Calculations on triclinic Au5AsS4 (P-1, triclinic) with DFT-PBEsol yield a formation energy of 0.0 eV/atom. Calculations on orthorhombic Zn5SnSe4Te2 (Pmm2, orthorhombic) with BLYP (remark: doubtful: it includes the strain energy of another functional's geometry) yield a formation energy of -0.1 eV/atom. With DFT (LDA), we obtain for orthorhombic BaSe3 (Cmcm, orthorhombic) a formation energy of -1.0 eV/atom. With DFT-r2SCAN, we obtain for tetragonal Co4Rh (I4/m, tetragonal) a formation energy of 0.0 eV/atom. Calculations on monoclinic NdPO4 (P2_1/c, monoclinic) with revPBE yield a formation energy of -2.8 eV/atom. Experimentally, it has a formation enthalpy of -1965 kJ/mol, or -3.394 eV/atom (monazite, powder, 298.15 K, high temperature drop solution calorimetry). Calculations on tetragonal Ir2Ni4Ga2C (P4/mmm, tetragonal) with DFT-PBEsol yield a formation energy of -0.2 eV/atom. With DFT (LDA), we obtain for triclinic Ag2CuAsO4 (P1, triclinic) (remark: doubtful: it includes the strain energy of another functional's geometry) a formation energy of -0.8 eV/atom. With DFT-HSE06, we obtain for tetragonal NbO(AsO4) (P4/n, tetragonal) a formation energy of -2.0 eV/atom. With revPBE+D3, we obtain for Heusler Rh2MnSn a formation energy of -0.5 eV/atom. Calculations on triclinic C12H8FN2O2V (P-1, triclinic) with r2SCAN+rVV10 yield a formation energy of -0.4 eV/atom. Calculations on monoclinic Li2MnSiO4(CO3) (P2_1/m, monoclinic) with r2SCAN+U yield a formation energy of -2.2 eV/atom. Calculations on orthorhombic Ca4AlSi3 (Pmm2, orthorhombic) with DFT-r2SCAN yield a formation energy of -0.5 eV/atom. Calculations on rhombohedral CsRb2Au3Sb2 (R-3m, rhombohedral) with PET-OMAD-S+D3(BJ) (machine-learned potential) yield a formation energy of -0.4 eV/atom. Calculations on monoclinic Cs2RbP2 (C2/c, monoclinic) with r2SCAN+rVV10 yield a formation energy of -0.5 eV/atom. With r2SCAN+rVV10, we obtain for InGaAs2 (Pmc21) a formation energy of -0.4 eV/atom. With DFT-r2SCAN, we obtain for TaCo5 (Cmmm) a formation energy of 0.0 eV/atom. With r2SCAN+U, we obtain for monoclinic Fr2Pu2O7 (C2/m, monoclinic) a formation energy of -2.5 eV/atom. With r2SCAN+rVV10, we obtain for C14H12BClN2O2 (C2/m) a formation energy of -0.2 eV/atom. Calculations on Ca3Al3SbSi2O14 (P321) with DFT-r2SCAN yield a formation energy of -3.1 eV/atom. Calculations on triclinic CuPS4 (P-1, triclinic) with rVV10 yield a formation energy of -0.2 eV/atom. Calculations on orthorhombic CaAu2Zn5 (Immm, orthorhombic) with vdW-DF3-opt2 (remark: doubtful: it includes the strain energy of another functional's geometry) yield a formation energy of -0.3 eV/atom. Calculations on RbK3Na2As2 (P3m1) with r2SCAN+SOC yield a formation energy of -0.5 eV/atom. Calculations on triclinic Li4Cr2(HPO4)3(PO4) (P1, triclinic) with r2SCAN+U yield a formation energy of -2.3 eV/atom. With DFT (LDA), we obtain for Bi3AsS6 (R3m) a formation energy of -0.3 eV/atom. Calculations on monoclinic CdZn2Sn3N6 (P2_1, monoclinic) with r2SCAN+rVV10 yield a formation energy of -0.1 eV/atom. With DFT-r2SCAN, we obtain for monoclinic Ba2SrTeO6 (C2/m, monoclinic) a formation energy of -2.6 eV/atom. Calculations on α-VO(HPO4)·2H2O with r2SCAN+U+rVV10 yield a formation energy of -1.7 eV/atom. Calculations on triclinic C10H12P2O4 (P-1, triclinic) with rVV10 yield a formation energy of -0.3 eV/atom. Calculations on tetragonal SiGe13 (I-4m2, tetragonal) with DFT-PBEsol yield a formation energy of 0.0 eV/atom. With DFT-PBEsol, we obtain for orthorhombic Fe2CoNiB4 (Amm2, orthorhombic) a formation energy of -0.4 eV/atom. With r2SCAN+SOC, we obtain for tetragonal PtZn2Al (P4/mmm, tetragonal) (remark: doubtful: it includes the strain energy of another functional's geometry) a formation energy of -0.4 eV/atom. With DFT-r2SCAN, we obtain for monoclinic WNi2Pd6 (C2/m, monoclinic) a formation energy of 0.0 eV/atom.